Calculated properties

formula & symmetry & case & functional & result & experiment \\
\hline
zinc-blende ZnS & - & - & AM05 & volume 20 Å³ per atom & volume 19.84 Å³/atom (diffraction) \\
Ta4NbAs2P3 & P63/mmc & - & DFT (r2SCAN) & net magnetic moment 0.0 μB per atom & - \\
TlCu4Br5 & P3m1 & - & r²SCAN+rVV10 & computed least direct gap 1.09 eV & - \\
CdInGaTe4 & I-4 & - & PET-OMAD-S (machine-learned potential) & elastic Debye temperature 174.1 K & - \\
Cu-Ag-Sn compound CuAg₂Sn & Fm3̄m & same cell size and shape as LiAg₂Sn & DFT-PBEsol & mean distance to the nearest neighbour 2.835 Å; mean distance from the Cu site to its 8 nearest neighbours 2.835 Å & - \\
Al₃Sc₃Ge₂Si & P6̄2m & - & anisotropic Eliashberg theory in PBEsol & superconducting temperature by anisotropic Eliashberg theory 0.4 K & - \\
KH₃Se₂ & Cm & - & DFT (r2SCAN) & formation energy -0.4 eV per atom & - \\
baddeleyite-type TiO₂ & - & - & r²SCAN+rVV10 & density 4.61 g/cm³; energy above competing phases 26 meV/atom; cohesive energy 6.89 eV/atom & density 4.72 g/cm³ (akaogiite); TiO2 (phase not stated): cohesive energy 6.45 eV per atom (heats of formation) \\
HfZrMo2N4 & P4/mmm & - & DFT-PBEsol & formation energy -1.1 eV per atom & - \\
sodium phosphide Na₃P₇ & R3c & - & r²SCAN+rVV10 & density 2.05 g/cm³; energy above competing phases 24 meV/atom; cohesive energy 3.18 eV/atom & - \\
lanthanum iron phosphide LaFe₄P₁₂ & Im3̄ & - & DFT (r2SCAN) & shear modulus 130.2 GPa; Young's modulus 309 GPa & - \\
GaO(OH) & R3m & - & r²SCAN+rVV10 & formation energy -1.7 eV per atom & GaO(OH) (Pnma): formation enthalpy -705.1 kJ/mol (powder, from solubility measurements and heat-capacity entropy) \\
Te & Pm3̄m & initial space group: Pmma & hybrid DFT (HSE06) & computed band gap 0.0 eV & Te (hexagonal): band gap 0.32 eV (300 K, direct) \\
HfWRe & Cmcm & - & DFT (r2SCAN) & computed band gap 0.0 eV & - \\
As2S3 & C2 & - & r²SCAN+D4 & density 3.34 g/cm³; energy above competing phases 9 meV/atom & As2S3 (monoclinic, P21/c): density 3.43 g/cm³ \\
hafnium sulfide HfS₂ & Pnma & - & r²SCAN+rVV10 & computed least direct gap 1.39 eV & - \\
lithium bismuth selenide LiBiSe₂ & Fd3̄m & - & G0W0 with spin-orbit coupling & computed band gap 1.6 eV & - \\
radium lanthanum protactinium oxide Ra₂LaPaO₆ & P2₁/c & - & DFT (r2SCAN) & volume 18 Å³ per atom & - \\
cesium rubidium selenide CsRbSe & P4/nmm & - & PBEsol, with the gap widened to HSE06's & electronic permittivity with the gap widened to HSE06's 3.5; static permittivity with the gap widened to HSE06's 11.5 & - \\
zirconium titanium nitride Zr₂TiN₃ & P3̄m1 & - & DFT (r2SCAN) & volume 11 Å³ per atom & - \\
ScSeBr & Pmmn & - & r²SCAN+rVV10 & formation energy -2.0 eV per atom & - \\
Mg₂SiS₄ & Fd3̄m & - & DFT (r2SCAN) & net magnetic moment 0.0 μB per atom & - \\
ThIr2PtB2 & Cmmm & - & r²SCAN+rVV10 & highest plasma frequency 8.25 eV; ratio of the highest to the middle plasma frequency 2.3 & - \\
Li-Bi compound LiBi & P4/mmm & - & DFT (r2SCAN) & resistivity at 300 K of a square wire 8 nm wide in r2SCAN 14.3 μΩ cm & - \\